When Co2Ta9S6 in P-62m, hexagonal is calculated with r²SCAN, the largest local moment is 0.96 Bohr magnetons, the saturation magnetization is 0.00 T, the abs((N_↑ − N_↓)/(N_↑ + N_↓)) at E_F is 0.0 % and the magnetic energy difference ΔE = E_other − E_FM (lowest-energy other order) is -68 meV per magnetic atom.

When zinc-blende indium(III) phosphide (at 6 GPa) is calculated with r²SCAN, the volume per atom is 23.9 A^3/atom. In experiments on InP (F-43m) at ambient pressure, the volume is 25.27 Å³/atom (diffraction).

When RbOH·H2O in Cmc21 is calculated with PBE, the E_f is -1.22 eV/atom. Experiment gives RbOH(H2O) (phase not stated) a formation enthalpy of -177.8 kcal/mol, or -1.285 eV/atom (298 K).

We ran r2SCAN fit to orders, mean field on TlFeO2 in R32, rhombohedral (transition: Néel) and found that its Néel temperature in the mean-field approximation from a fit to the energies of magnetic configurations is 1783 K.

When Cr³⁺ in Cs2KScF6 at P = 2.7 GPa is calculated with embedded-cluster CASCI(3,5) on r2SCAN orbitals, the ²E_g energy level is 1.970 eV, the ΔE_Stokes of ⁴T_2 is 0.342 eV and the hν_em is 1.420 eV.

We ran PBEsol on ordered InSb0.75P0.25 in P-43m, cubic and found that its volumetric mass density is 5.522 g/cc, its ⟨d_NN⟩ is 2.683 Å, its lattice parameter a is 6.360 Å, its average distance from P to its 4 nearest neighbors is 2.609 Å and its average distance from Sb to its 4 nearest neighbors is 2.806 Å.

When Hg4SiS6 in Cc, monoclinic is calculated with r2SCAN+rVV10, the theoretical energy band gap is 0.69 eV.

We ran r²SCAN on a (310)-oriented surface of La2MgNi2 in P4/mbm, tetragonal (no spin) and found that its γ_surf is 0.97 J/m2.

When NaVW2O8 in P2, monoclinic is calculated with PBEsol, the volumetric mass density is 7.04 g/cc and the DOS at E_F is 0.37 per eV per atom.

We ran r²SCAN on rubidium tetrafluoroferrate(III) in R3m, rhombohedral and found that its volume per atom is 15.1 A^3/atom. When RbFeF4 (Pbcm) is measured, the volume is 15.10 Å³/atom (diffraction).

When Li2Si5O11 in Aem2, orthorhombic is calculated with r2SCAN+rVV10, the E_f is -2.95 eV/atom.

We ran r2SCAN+rVV10 on RbV2Te2 in P4/mmm, tetragonal and found that its magnetic moment per atom is 0.00 μ_B/atom.